Computed values

Cs₃SbS₄·H₂O (P2₁/c, monoclinic) / r²SCAN+rVV10 / cell volume per atom: 28.0 Å³ per atom
Na₃TaS₂Se₂ (Fmm2, orthorhombic) / GGA-PBEsol / cell volume per atom: 23.9 Å³ per atom
V₂Mo₃ (R-3m, rhombohedral) / MACE-MPA-0 (machine-learned potential) / cell volume per atom: 14.8 Å³ per atom
MgB2C2 (Pnnm) / HISS / cell volume per atom: 9.1 Å³ per atom
Ti₂Sn₃ (Cmce, orthorhombic) / r²SCAN / cell volume per atom: 20.9 Å³ per atom
ScTiRuO6 (P-31c) / r²SCAN / cell volume per atom: 11.1 Å³ per atom
YAg₃Al₂ (Cmmm, orthorhombic) / PET-OMat-S (machine-learned potential) / cell volume per atom: 19.3 Å³ per atom
Rb₂PdO₂ (Immm, orthorhombic) / SevenNet-l3i5+D3(BJ) (machine-learned potential) / cell volume per atom: 18.3 Å³ per atom
Sb₂As₂Te₃ (Pm, monoclinic), at 3 GPa / r²SCAN+D3(BJ) / cell volume per atom: 27.0 Å³ per atom
PbNd₂Si₂Se₈ (Cc, monoclinic) / r²SCAN+rVV10 / cell volume per atom: 26.8 Å³ per atom
Co3O4 (Fd-3m) / LDA / cell volume per atom: 8.8 Å³ per atom [expt.: volume = 9.43 Å³/atom (296 K, diffraction)]
CrOF (P2₁/c, monoclinic) / r²SCAN+U / cell volume per atom: 10.4 Å³ per atom